DFT results

Rb2Te5 (C2/m) was studied in r2SCAN (remark: without LO-TO splitting), where its highest zone-center phonon frequency equals 167 cm-1.
Mg2V2O7 (P-1) was studied in r2SCAN (remark: without LO-TO splitting), where its highest zone-center phonon frequency equals 1040 cm-1.
ordered Mg0.5Hg0.5Te (I-42d) (2 GPa) was studied in PBEsol (remark: without LO-TO splitting), where its highest zone-center phonon frequency equals 273 cm-1.
In2BNSb2 (Cm) was studied in PBEsol (remark: without LO-TO splitting), where its highest zone-center phonon frequency equals 966 cm-1.
Al3As5BIn (R3m) was studied in GFN1-xTB (tight binding) (remark: without LO-TO splitting), where its highest zone-center phonon frequency equals 603 cm-1.
the strontium lanthanum aluminum sulfide SrLaAlS4 (P2_1/m) was studied in r2SCAN (remark: has imaginary modes; without LO-TO splitting), where its highest zone-center phonon frequency equals 492 cm-1.
Within HSE06, the lithium strontium phosphide LiSrP (P-6m2) (-1.2% equibiaxial strain in (11-20)) (remark: without LO-TO splitting) is found to have a highest zone-center phonon frequency of 443 cm-1.
Within rVV10, C10H10Au2Cl2N2Se2 (P-1) (remark: without LO-TO splitting) is found to have a highest zone-center phonon frequency of 3376 cm-1.
the sodium nickel oxide Na2NiO2 (P-3m1) was studied in CHGNet 0.3.0 (machine-learned potential) (remark: doubtful: it relaxed to a cell whose proportions differ from the given one's by over 8%; without LO-TO splitting), where its highest zone-center phonon frequency equals 576 cm-1.
ordered ZnSn0.5Si0.5As2 (I-42m) (-0.8% equibiaxial strain in (001)) was studied in HSE06 (remark: without LO-TO splitting), where its highest zone-center phonon frequency equals 421 cm-1.
Within PBEsol, ordered In0.4Ga0.2Al0.4As (R3m) (1 GPa) (remark: without LO-TO splitting) is found to have a highest zone-center phonon frequency of 372 cm-1.
Within r2SCAN, B2F2O7P2 (P-3) (remark: without LO-TO splitting) is found to have a highest zone-center phonon frequency of 1332 cm-1.
Sn3GeO8 (P-4m2) was studied in r2SCAN (remark: without LO-TO splitting), where its highest zone-center phonon frequency equals 791 cm-1.
Within r2SCAN, CeZn2GaAl (Imm2) (remark: without LO-TO splitting) is found to have a highest zone-center phonon frequency of 274 cm-1.
Sr5Bi2Te2S6 (P-3m1) was studied in r2SCAN+rVV10 (remark: without LO-TO splitting), where its highest zone-center phonon frequency equals 284 cm-1.
Within PBEsol, the magnesium lanthanum copper phosphide MgLaCu2P2 (P-3m1) (remark: without LO-TO splitting) is found to have a highest zone-center phonon frequency of 318 cm-1.
ordered Al2As0.5Sb0.5Bi (P2/m) (0.5 GPa) was studied in PBEsol (remark: without LO-TO splitting), where its highest zone-center phonon frequency equals 272 cm-1.
Within r2SCAN, ordered AuIn0.5Ga0.5O3 (C2/c) (remark: without LO-TO splitting) is found to have a highest zone-center phonon frequency of 747 cm-1.
the yttrium scandium gallium nitride Y3Sc2Ga2N7 (I4/mmm) was studied in SevenNet-l3i5 (machine-learned potential) (remark: without LO-TO splitting), where its highest zone-center phonon frequency equals 714 cm-1.
SbAs2P (Pm) was studied in r2SCAN+rVV10 (remark: without LO-TO splitting), where its highest zone-center phonon frequency equals 320 cm-1.
Within HISS+SOC, WAl3 intermetallic (Pm-3m) (remark: without LO-TO splitting) is found to have a highest zone-center phonon frequency of 361 cm-1.
AsBiO6Sr (P312) was studied in r2SCAN (remark: without LO-TO splitting), where its highest zone-center phonon frequency equals 662 cm-1.
Tl2PaBr6 (P21/c) was studied in r2SCAN+rVV10 (remark: without LO-TO splitting), where its highest zone-center phonon frequency equals 193 cm-1.
ordered In0.875Ga0.125P0.25As0.75 (Pmm2) was studied in PET-OMat-S (machine-learned potential) (remark: without LO-TO splitting), where its highest zone-center phonon frequency equals 298 cm-1.
Ag3SbSe2S2 (C2) was studied in r2SCAN+rVV10 (remark: without LO-TO splitting), where its highest zone-center phonon frequency equals 339 cm-1.
In the lab, GaN (F-43m) shows a highest zone-centre phonon of 552 cm⁻¹. Within r2SCAN, zinc-blende GaN (remark: without LO-TO splitting) is found to have a highest zone-center phonon frequency of 551 cm-1.
Within HSE06, MgZr3As (Pm-3m) (remark: without LO-TO splitting) is found to have a highest zone-center phonon frequency of 397 cm-1.